Computed values

Compound	Symmetry	Method	Result	lab value
triclinic Mg₂V₂O₇	-	r2SCAN	mean linear CTE at room temperature 12.4 10⁻⁶/K; Gruneisen constant at room temperature 1.23; thermal pressure coefficient at room temperature 3.0 MPa/K; zero-point volume expansion 0.97 % of volume; V(300 K) 12.26 Å3/atom; ρ(300 K) 3.23 g/cm3	volume = 12.13 Å³/atom (diffraction), density = 3.1 g/cm³ (triclinic)
Al₈SbAs₇	F4̄3m	r2SCAN	mean linear CTE at room temperature 4.7 10⁻⁶/K; average linear thermal expansion coefficient between 300 and 1000 K 5.5 10⁻⁶/K; fully quasi-harmonic thermal expansion coefficient at room temperature 4.8 10⁻⁶/K; Gruneisen constant at room temperature 0.65; thermal pressure coefficient at room temperature 1.0 MPa/K; zero-point volume expansion 0.43 % of volume	-
GdTa₇O₁₉	P6̄c2	r2SCAN	mean linear CTE at room temperature 5.8 10⁻⁶/K; average linear thermal expansion coefficient between 300 and 1000 K 6.9 10⁻⁶/K; fully quasi-harmonic thermal expansion coefficient at room temperature 6.5 10⁻⁶/K; Gruneisen constant at room temperature 1.39; thermal pressure coefficient at room temperature 3.5 MPa/K; zero-point volume expansion 0.55 % of volume	-
SrIn2O4	Pnma	r2SCAN	mean linear CTE at room temperature 9.3 10⁻⁶/K; average linear thermal expansion coefficient between 300 and 1000 K 10.5 10⁻⁶/K; fully quasi-harmonic thermal expansion coefficient at room temperature 9.7 10⁻⁶/K; Gruneisen constant at room temperature 1.54; thermal pressure coefficient at room temperature 4.0 MPa/K; zero-point volume expansion 0.68 % of volume	-
Y₂Ir₂O₇	Fd3̄m	r2SCAN	mean linear CTE at room temperature 6.8 10⁻⁶/K; average linear thermal expansion coefficient between 300 and 1000 K 8.0 10⁻⁶/K; fully quasi-harmonic thermal expansion coefficient at room temperature 7.1 10⁻⁶/K; electronic thermal expansion coefficient α_el -0.1 10⁻⁶/K; Gruneisen constant at room temperature 1.62; thermal pressure coefficient at room temperature 4.3 MPa/K	-
TaW₃	Fm3̄m	r2SCAN	mean linear CTE at room temperature 4.6 10⁻⁶/K; average linear thermal expansion coefficient between 300 and 1000 K 4.8 10⁻⁶/K; fully quasi-harmonic thermal expansion coefficient at room temperature 4.7 10⁻⁶/K; Gruneisen constant at room temperature 1.62; thermal pressure coefficient at room temperature 3.9 MPa/K; zero-point volume expansion 0.17 % of volume	-
ZnAl2Se4	I-4	r2SCAN	mean linear CTE at room temperature 8.0 10⁻⁶/K; average linear thermal expansion coefficient between 300 and 1000 K 8.6 10⁻⁶/K; fully quasi-harmonic thermal expansion coefficient at room temperature 8.2 10⁻⁶/K; Gruneisen constant at room temperature 0.68; thermal pressure coefficient at room temperature 1.1 MPa/K; zero-point volume expansion 0.42 % of volume	-
sulvanite-type Cu₃TaS₄	P4̄3m	r2SCAN	mean linear CTE at room temperature 14.4 10⁻⁶/K; average linear thermal expansion coefficient between 300 and 1000 K 15.1 10⁻⁶/K; fully quasi-harmonic thermal expansion coefficient at room temperature 15.4 10⁻⁶/K; Gruneisen constant at room temperature 0.99; thermal pressure coefficient at room temperature 1.8 MPa/K; zero-point volume expansion 0.62 % of volume	-
2H-WS2	P63/mmc	r²SCAN+rVV10	mean linear CTE at room temperature 6.9 10⁻⁶/K; average linear thermal expansion coefficient between 300 and 1000 K 7.5 10⁻⁶/K; fully quasi-harmonic thermal expansion coefficient at room temperature 7.2 10⁻⁶/K; Gruneisen constant at room temperature 0.43; thermal pressure coefficient at room temperature 0.82 MPa/K; zero-point volume expansion 0.36 % of volume	-
SrNi₂P₂	I4/mmm	r2SCAN	mean linear CTE at room temperature 13.2 10⁻⁶/K; fully quasi-harmonic thermal expansion coefficient at room temperature 14.3 10⁻⁶/K; Gruneisen constant at room temperature 1.31; thermal pressure coefficient at room temperature 3.0 MPa/K; zero-point volume expansion 0.51 % of volume; V(300 K) 17.01 Å3/atom	-